DFT results

Na2MgHgSn2 (P4/mmm, #123) by r2SCAN+rVV10 -> hyperbolic window width ΔE 0.49 eV, C* 10, lightness L* 88, CIE a* 1, b* value 10, minimum plasma energy over polarizations 3.55 eV
YTh3C2 (R3m, #160) by GGA-PBEsol -> ρ 9.67 g cm⁻³, density of states at the Fermi level 1.20 per eV per atom
NaLuO2 (R-3m, #166) by HSE -> calculated min. direct gap 5.69 eV
Hf2TiSe6 (R-3, #148), two-dimensional (2D) nanosheet, 2-layer stack by PBE+D3(BJ) -> cleavage energy Ecl 0.48 J/m^2
Al2CrSe4 (I-4, #82) by r²SCAN -> ρ 3.95 g cm⁻³, energy above the convex hull of competing phases 74 meV per atom, atomisation energy per atom 3.83 eV atom⁻¹
CsAgF6 (R-3, #148) by r²SCAN -> ε_elec from r2SCAN 2.83
cubic ZnSe by GGA-PBE -> calculated lowest direct bandgap 1.374 eV [observed: band gap = 2.8 eV (cubic)]
TlMn2CrO6 (P-1, #2) by r2SCAN+rVV10 -> shear modulus G 38 GPa, modulus of elasticity 92 GPa
CsIO3 (R3m) by evGW0 -> calculated electronic band gap 5.27 eV [observed: band gap = 4.2 eV (powder)]
Hg2S (Pn-3m) by GGA-PBEsol -> ρ 6.744 g cm⁻³, average nearest-neighbor distance 2.587 Å, length of lattice vector a 5.975 Å, avg. NN distance at the Hg site (2 neighbors) 2.587 Å
Y2CI (P6_3/mmc, #194) by PET-OMAD, quasi-harmonic to first order (on a structure that the potential relaxed and DFT didn't) -> MLIP-predicted CLTE at T = 300 K, averaged over the three axes 14.0 ×10⁻⁶ K⁻¹, Grüneisen γ (300 K, ML potential) 1.58, αa(300 K) from a machine-learned interatomic potential 11.8 ×10⁻⁶ K⁻¹, coefficient of thermal expansion in the b direction at 300 K calculated with a machine learning interatomic potential 11.8 ×10⁻⁶ K⁻¹, coefficient of linear thermal expansion parallel to c at 300 K (machine learning force field) 18.3 ×10⁻⁶ K⁻¹
CsLiCd3S4 (R3m, #160) by r²SCAN -> ΔEf -1.02 eV atom⁻¹
LiYCl4 (P4/nbm, #125) by HSE -> calculated electronic band gap 5.60 eV
ErCl3 (C2/m, #12) by optB86b-vdW -> cell volume per atom 29.1 Å^3/atom
FeCrO4 (I41md) by PBE+U -> ΔEf -1.66 eV atom⁻¹
C-doped GaAs (10^15.4 cm⁻³) grown at 480 °C with an anion share of 0.8 by r2SCAN (remark: an upper limit) -> log10 of the solubility limit in cm⁻³ 10.00